Computed values

At the r2SCAN+rVV10 level, orthorhombic Na4Ba3P4 [Immm] shows an average volume per atom of 25.7 Å³/atom.
At the r2SCAN with spin–orbit coupling level, orthorhombic SrCuScTe2S [Cmcm] (remark: The undoped crystal's own electrons and holes change the coefficient by 10 μV/K or more up to 10¹⁸ per cm³ at 600 K and up to 10¹⁹ at 900 K, and the second set's often at heavier doping and lower temperature too. Those values hang on the gap, and on giving electrons and holes the same relaxation time. r2SCAN usually makes a gap too narrow. HSE06 gives these bands a gap of 0.90 eV) shows a thermoelectric power of the undoped crystal parallel to the a axis at 300 K of 180 uV/K, a thermoelectric power of the undoped crystal parallel to the a axis at 600 K of 54 uV/K, an intrinsic Seebeck coefficient along the b axis at 300 K of 79 uV/K, an intrinsic Seebeck coefficient along the b axis at 600 K of 84 uV/K and an intrinsic Seebeck coefficient along the b axis at 900 K of 109 uV/K.
According to r²SCAN, orthorhombic CuIn2 [Fddd] has a CIE L* of 93, an a* of 0.00, a b* value of 1 and a metric chroma C*ab of 1.
At the r²SCAN level, As and Cr on each other's sites in Cr3AsN [I4/mcm] (charge: 0) shows a defect formation energy E_form of a closely spaced antisite pair of 3.82 eV.
According to r²SCAN, rhombohedral Sr2Ca(BO3)2 [R-3m] has a Ca quadrupolar coupling constant CQ (absolute value) of 3.64 MHz, a Ca NQR frequency ν_NQR (highest line) of 0.779 MHz, an electric field gradient Vzz at B of 2.77 ×10²¹ V/m², an asymmetry parameter η of the B EFG tensor of 0.00, a B quadrupolar coupling constant CQ (absolute value) of 2.72 MHz and a B NQR frequency ν_NQR (highest line) of 1.36 MHz.
According to HSE06 with spin–orbit coupling, electrons in orthorhombic Li2SiO3 [Cmc21] has an absolute Seebeck coefficient S(T = 600 K) at doping level N = 1e+18 cm⁻³ of -508 uV/K, an absolute Seebeck coefficient S(T = 600 K) at doping level N = 1e+19 cm⁻³ of -312 uV/K and an absolute Seebeck coefficient S(T = 600 K) at doping level N = 1e+20 cm⁻³ of -135 uV/K.
At the r²SCAN level, the (101) surface of HoCo2Ge2 [I4/mmm] (ending in Ho over Co) shows a work function of 2.78 eV.
At the r2SCAN with hybrid band edges level, a film of a-Mg0.8Nd0.2O1.1 on 4H-SiC (remark: a learned potential made the glass; 4f levels left out) shows a valence band offset (barrier for holes) of 2.28 eV.
According to mTASK, orthorhombic Ba2ScBiPb2O9 [Cmmm] (fixed Ba2ScBiTi2O9 cell) has a calculated minimum vertical band gap of 2.552 eV.
According to r2SCAN+U, monoclinic MnPaNpO6 [C2/c] has an E_f of -3.12 eV/atom.
When CdS (phase not stated) is measured, the surface ionisation energy is 7.26 eV (photothreshold). According to HSE06, the (21-30) surface plane of hexagonal CdS [P63mc] (top layer CdS, then CdS, from the bulk band edges) has a surface ionization potential of 6.78 eV.
According to r²SCAN, tetragonal Y2CoGa4Ge2 [I4/mmm] has a resistivity × MFP, worst axis of 71.3 ×10⁻¹⁶ Ω m².
At the HSEsol level, Cu2ZrTe3 [C2/m] (at 2 GPa) shows an average volume per atom of 23.5 Å³/atom.
According to r²SCAN, rhombohedral Ca3Ni7Pt2 [R-3m] has a Ca 3d contribution to N(EF) in states per eV per Ca atom of 0.14, a Ni 3d contribution to N(EF) in states per eV per Ni atom of 0.70 and a Pt 5d contribution to N(EF) in states per eV per Pt atom of 0.36.
According to DD-RSH-CAM with spin-orbit coupling, trigonal B14As3P11 [P3m1] has a calculated DD-RSH-CAM minimum direct gap minus fundamental gap of 1.77 eV.
According to r2SCAN+rVV10, rhombohedral CsLi2SbI6 [R-3] has a calculated smallest valence-to-conduction band separation at the same k-point of 2.90 eV and a calculated band gap including spin-orbit coupling of 2.54 eV.
At the r²SCAN level, Ca5Ta4O15 [P-3m1] shows a formation energy relative to the convex hull of 90 meV per atom, a cohesive energy of the solid of 6.78 eV/atom, a D_calc of 6.33 g/cc and a formation energy with SOC of -3.240 eV/atom.
According to HSE06, tetragonal RaNa2SiS4 [I-42m] has a strong-absorption edge at α = 10 × 10⁴ cm⁻¹ of 5.035 eV, a reflectivity R(λ = 589 nm) of 13.34 %, a n(589 nm) of 2.151, an optical constant k at λ = 589 nm of 0.000, a n(193 nm) of 2.620 and an optical constant k at λ = 193 nm of 1.438.
According to r²SCAN, hexagonal Y3Mg3Au2Zn [P-62m] has a plasma energy of 3.67 eV, an RMS Fermi velocity of 4.16 ×10⁵ m/s, an interconnect figure of merit ρλ of 17.0 ×10⁻¹⁶ Ω m², a smallest intraband plasma frequency of 2.72 eV, a maximum Drude plasma frequency of 5.06 eV and a ρλ product along the best axis of 9.43 ×10⁻¹⁶ Ω m².
When unstrained EuC2 (C2/c) is measured, the highest zone-centre phonon is 1837 cm⁻¹ (powder, Raman). At the PBEsol level, EuC2 [I4/mmm] (+3% biaxial strain in the (001) plane, other dimensions held) (remark: without LO-TO splitting) shows a highest phonon wavenumber at q = 0 (without LO–TO splitting) of 1748 cm^-1.
According to r2SCAN+U, tetragonal Mn2AsO6 [P42/mnm] has a reflectivity for light of wavelength 450 nm of 15 %, a reflectivity for light of wavelength 550 nm of 19 %, a reflectivity for light of wavelength 633 nm of 16 % and a reflectivity for light of wavelength 650 nm of 18 %.
According to r2SCAN+U, Co3(BO3)2 kotoite (remark: without LO-TO splitting) has a highest phonon wavenumber at q = 0 (without LO–TO splitting) of 1282 cm^-1.
According to HSE06 with spin–orbit coupling, holes in monoclinic Tl2Hg2PdCl8 [C2/m] has an absolute Seebeck coefficient S(T = 900 K) at doping level N = 1e+18 cm⁻³ of 708 uV/K, an absolute Seebeck coefficient S(T = 900 K) at doping level N = 1e+19 cm⁻³ of 510 uV/K, an absolute Seebeck coefficient S(T = 900 K) at doping level N = 1e+20 cm⁻³ of 311 uV/K and an absolute Seebeck coefficient S(T = 900 K) at doping level N = 1e+21 cm⁻³ of 119 uV/K.
According to r²SCAN, monoclinic Sr3Mg2P4 [C2/m] has a dE_g/dP of -19.0 meV/GPa, a calculated band-gap deformation potential dE_g/d ln V of 1.00 eV, a calculated dE_g^dir/d ln V of 0.95 eV and a K of 52.7 GPa.
At the r²SCAN level, orthorhombic LaYAlGe [Amm2] shows a NN Al–Ge separation of 2.60 Å, a NN Y–Ge separation of 3.12 Å and a NN La–Al separation of 3.17 Å.
According to r²SCAN, orthorhombic NbFeRuPt [Pmmm] has an E_f of -0.37 eV/atom.
At the r2SCAN with spin–orbit coupling level, electrons in Cs2LiPO4 [Cmc21] shows an absolute Seebeck coefficient S(T = 900 K) at doping level N = 1e+18 cm⁻³ of -534 uV/K, an absolute Seebeck coefficient S(T = 900 K) at doping level N = 1e+19 cm⁻³ of -337 uV/K and an absolute Seebeck coefficient S(T = 900 K) at doping level N = 1e+20 cm⁻³ of -156 uV/K.
According to r²SCAN, orthorhombic Sr5Al2F16 [Ccce] has an effective hole mass along the crystallographic c axis of 8.9 m0 and a mh* along a of 13 m0.
When unstrained HfO2 (phase not stated) is measured, the refractive index is 1.95 (infrared). According to HSE06+BSE, anatase HfO2 (-1% uniaxial strain parallel to [001]) has an Eb^exc of the direct-exciton ground state of 0.556 eV, a spectral position of the lowest-energy bright exciton of 5.759 eV and a RI at 589 nm (incl. excitons) of 2.075.
At the PET-OMat-S (machine-learned potential) level, hexagonal Ag5Sn [P-62m] (biaxial ε∥ = -2%, (0001) plane) shows an average volume per atom of 18.5 Å³/atom.
At the r2SCAN+rVV10 level, O replacing N (site 1 of 2) in trigonal Mn2N [P-31m] (1 of 9 replaced) shows a near-Fermi-level density of states (DOS, window half-width ≈ 0.4 eV) of 0.523 states/eV per atom, a spin polarization near the Fermi level of 8.26 %, a cell spin magnetic moment of 45.82 Bohr magnetons and a largest on-site spin moment of 2.701 Bohr magnetons.
At the r2SCAN+rVV10 level, orthorhombic AlCrS3 [Cmc21] (at 300 kelvin) shows a median free path ℓ of the phonons that carry heat of 130 nm, a median group velocity of heat-carrying phonons of 3.4 km s⁻¹ and a median lifetime of heat-carrying phonons of 32 ps.